First-principles data

formula, symmetry, case, measured, method, remark, result
potassium copper selenide (KCuSe), "P6_3/mmc, hexagonal", -, -, r²SCAN+rVV10, -, weight loss as selenium in the first decomposition step 21.7 %
titanium niobium hydride (TiNbH4), "P4/mmm, tetragonal", -, -, GGA-PBE, -, "near-Fermi-level density of states (DOS, window half-width ≈ 0.4 eV) 0.407 states/eV per atom; G_H 55.67 GPa; Young's modulus (Voigt–Reuss–Hill average) 149.5 GPa; largest normal-mode wavenumber at the simulation cell's Brillouin-zone center 1359 cm⁻¹; ΔE_mix vs. Fm-3m TiH2 and Fm-3m NbH2 -1.209 meV atom⁻¹; ν_H 0.343"
cesium molybdenum arsenide (Cs2Mo3As3), "P-6m2, hexagonal", -, -, "a learned potential, quasi-harmonic to first order, on a structure that the potential relaxed and DFT didn't", -, thermal expansion coefficient along the c axis at 300 K from a machine-learned potential 10.8 10⁻⁶/K
AlBN2, -, 2D sheet, -, r²SCAN, -, E_vac − E_VBM 5.53 eV
rubidium indium hydride (Rb2InH3), "P-3m1, trigonal", -, -, HSEsol, -, atomic volume 23.6 Å³/atom
niobium tungsten tantalum silicide (NbWTaSi6), "Fmm2, orthorhombic", -, -, rev-vdW-DF2, -, "near-Fermi-level density of states (DOS, window half-width ≈ 0.2 eV) 0.261 states/eV per atom"
titanium niobium nitride (TiNb2N3), "P-6m2, hexagonal", -, -, GGA-PBEsol, -, resistivity ρ at 300 K 33.9 μΩ·cm
hcp Mg, -, -, "C33 61.7 GPa (hexagonal, single crystal, 293 K, ultrasonic), C44 16.4 GPa (experimental value quoted from the AIP Handbook), Poisson's ratio 0.29 (polycrystal, 295 K), longitudinal speed of sound 5.7 km/s (298 K), transverse speed of sound 3.05 km/s (polycrystal, 295 K), Debye temperature 403 K (calorimetric, limit T to 0 K)", DFT-LDA, -, elastic tensor component C33 73.51 GPa; elastic tensor component C44 19.90 GPa; ν_H 0.277; longitudinal wave speed c_L in a polycrystal 6.026 km s⁻¹; polycrystalline transverse sound velocity 3.347 km s⁻¹; Debye temperature from elastic constants 398.3 K
AlSb, F-43m, -, "Knoop hardness 4 GPa, longitudinal speed of sound 4.85 km/s (298 K), transverse speed of sound 2.84 km/s, Debye temperature 292 K (referred to 0 K)", PET-OMAD-S (machine-learned potential), -, calculated Vickers hardness (empirical relation) 4.440 GPa; longitudinal wave speed c_L in a polycrystal 4.523 km s⁻¹; polycrystalline transverse sound velocity 2.635 km s⁻¹; Debye temperature from elastic constants 282.7 K
Ga2AlP2Sb, "I-4m2, tetragonal", -, -, DFT-LDA, -, theoretical lowest direct bandgap 0.446 eV
Sr3(AsO4)2, "R-3m, rhombohedral", -, -, GGA-PBE, -, crystallographic density D_x 3.87 g cm⁻³; energy above the convex hull of competing phases 399 meV atom⁻¹; energy of cohesion 4.62 eV atom⁻¹
potassium magnesium antimonide (KMg4Sb3), "R-3m, rhombohedral", -, -, r²SCAN, -, atomic volume 30.5 Å³/atom
K2Cd3BH4, "P3, trigonal", -, -, r²SCAN+rVV10, -, atomic volume 21.3 Å³/atom
wurtzite AlN, P63mc, -, bulk modulus 211 GPa, DFT-LDA, -, bulk modulus B 211 GPa
scandium copper silicide (ScCuSi), "P6_3mc, hexagonal", -, -, GGA-PBEsol, -, ω_ln 25.3 meV; λ × mean-squared phonon energy 64 meV²
NaFe2GeN, "Cmcm, orthorhombic", -, -, r²SCAN, -, atomic volume 13.9 Å³/atom
CuFeS2, P-4m2, -, "CuFeS2 (chalcopyrite, I-42d): density 4.19 g/cm³ (typical value for natural mineral)", r²SCAN+rVV10, -, crystallographic density D_x 4.29 g cm⁻³; energy of cohesion 4.33 eV atom⁻¹
lanthanum bismuth iridium oxide (LaBiIrO6), "P2_1, monoclinic", -, -, r²SCAN, -, atomic volume 14.6 Å³/atom
HoZrSb, I4/mmm, -, -, r²SCAN, 4f moments left out; the magnetic order is undecided, magnetic moment per atom 0.06 μB/atom
calcium vanadium sulfide (Ca2V3S5), "P4_2/m, tetragonal", -, -, r²SCAN, -, crystallographic density D_x 3.49 g cm⁻³; energy of cohesion 4.94 eV atom⁻¹
hcp Re, P63/mmc, at 2.5 GPa, -, r²SCAN, doubtful, mean Fermi velocity ⟨v_F⟩ 5.316 10⁵ m/s
Cs2Li2BrCl3, "P-4m2, tetragonal", -, -, GGA-PBEsol, -, CBM effective mass 0.39 m0
zirconium hafnium nitride (ZrHfN2), "P-6m2, hexagonal", -, -, GGA-PBE, -, "near-Fermi-level density of states (DOS, window half-width ≈ 0.2 eV) 0.259 states/eV per atom; G_H 150.8 GPa; Young's modulus (Voigt–Reuss–Hill average) 377.5 GPa; elastic tensor component C11 495.7 GPa; elastic tensor component C12 145.3 GPa; elastic tensor component C13 117.3 GPa"
potassium lead bromide (KPbBr3), "R-3, rhombohedral", -, -, r²SCAN+rVV10, -, theoretical E_g (direct) 3.85 eV
Lu2NbRu2Os, P4/mmm, -, -, r²SCAN, -, crystallographic density D_x 13.25 g cm⁻³; energy of cohesion 6.40 eV atom⁻¹; density of states at the Fermi level 0.318 per eV per atom
scandium chloride (ScCl2), "R3m, rhombohedral", -, -, GGA-PBEsol, -, formation energy from the elements -2.02 eV atom⁻¹
2H-YCuO2, "P6_3/mmc, hexagonal", at 12 GPa, -, GGA-PBE, -, static k value 9.8
potassium europium tungsten oxide (KEuW2O6), "Fm-3m, cubic", -, -, r²SCAN, -, magnetic moment per atom 0.69 μB/atom
CeIr2B2C, I4/mmm, -, -, r²SCAN, -, magnetic moment per atom 0.00 μB/atom
Ga2AlP2As, "P3m1, trigonal", -, -, GGA-PBE, -, G_H 46.29 GPa; Young's modulus (Voigt–Reuss–Hill average) 114.6 GPa; elastic tensor component C11 143.0 GPa; elastic tensor component C12 42.61 GPa; elastic tensor component C13 33.45 GPa
calcium ruthenium silicide (Ca2RuSi), "P4/nmm, tetragonal", (001) facet, -, r²SCAN+rVV10, -, surface energy γ 0.54 J/m²
Au2SnIn, P3m1, -, -, DFT-LDA, doubtful, "near-Fermi-level density of states (DOS, window half-width ≈ 0.2 eV) 0.364 states/eV per atom"